{"formula": "Zr₄PSe₅", "sg": "C2/m", "xc": "r2SCAN", "shear modulus μ [GPa]": 43.9, "elastic modulus [GPa]": 108, "Poisson ratio (ν)": 0.23, "mass density [g/cm³]": 5.66, "bulk modulus under hydrostatic loading [GPa]": 66.5, "universal anisotropy index A^U": 0.59}
{"formula": "Ir₂HfGa", "sg": "P4/mmm", "xc": "r2SCAN", "wavelength at the reflectance minimum [nm]": 490, "minimum reflectance of the dip [%]": 42}
{"formula": "a-Al₀.₅₁Si₀.₂₅Zr₀.₂₄O₁.₇₅", "xc": "r2SCAN+rVV10", "remark": "a learned potential made the glass; this method failed its lab check; its conductivities tend to be low", "thermal conductivity at 600 K from Allen-Feldman theory [W/m·K]": 1.23}
{"formula": "PbAl₂S₄", "sg": "Cccm", "xc": "r2SCAN", "clamped-ion dielectric permittivity ε(∞)": 5.93, "lattice contribution to the permittivity ε_latt": 29.6, "index of refraction": 2.43, "Δn": 0.149, "below-bandgap Fresnel reflectance": 0.174, "electronic contribution to the polarizability [Å³ per formula unit]": 24.3}
{"formula": "rock-salt yttrium mononitride", "xc": "r2SCAN", "rms atomic displacement of yttrium per Cartesian direction at 298 K [Å]": 0.059, "rms atomic displacement of nitrogen per Cartesian direction at 298 K [Å]": 0.070}
{"formula": "tungsten telluride (WTe₂)", "sg": "R3m", "xc": "r2SCAN+rVV10 and r2SCAN", "Fröhlich polaron coupling constant for holes": 0.074, "hole polaron binding energy [meV]": 1.9, "hole polaron effective mass [m0]": 1.2, "average longitudinal optical (LO) phonon energy [meV]": 26}
{"formula": "Mg3Rh3Ga", "sg": "Cmmm", "xc": "r2SCAN", "L* (CIELAB colour)": 77, "CIELAB red-green coordinate a*": 0.00, "colour coordinate b*": 3, "metric chroma C*_ab": 3}
{"formula": "Sr3SnBr8", "sg": "C222", "xc": "r2SCAN+rVV10", "Sn 5s electron count per atom (filled states)": 2.0, "centre of gravity of the occupied Sn 5s states with respect to the top of the valence band [eV]": -4.81, "Sn 5p electron count per atom (filled states)": 1.5, "Br 4p electron count per atom (filled states)": 5.7, "centre of gravity of the occupied Br 4p states with respect to the top of the valence band [eV]": -2.09}
{"formula": "manganese mononitride (MnN)", "sg": "P4", "xc": "r2SCAN", "bulk elastic modulus [GPa]": 199, "experiment": "MnN (I4/mmm): bulk modulus 173 GPa (powder, X-ray diffraction in a diamond anvil cell)"}
{"formula": "K4HgP2", "sg": "R-3m", "xc": "r2SCAN+rVV10", "shear modulus μ [GPa]": 9, "elastic modulus [GPa]": 24}
{"formula": "C₁₀H₂₂O₄SeSn₂", "sg": "P-1", "xc": "r2SCAN+rVV10", "nearest-neighbour bond length d(H–C) [Å]": 1.09, "nearest-neighbour bond length d(C–O) [Å]": 1.25, "nearest-neighbour bond length d(C–Se) [Å]": 1.94, "nearest-neighbour bond length d(Sn–C) [Å]": 2.13}
{"formula": "Sr₂Ni₂Cu₁₅", "sg": "R-3m", "xc": "r2SCAN", "formation energy per atom [eV/atom]": 0.00}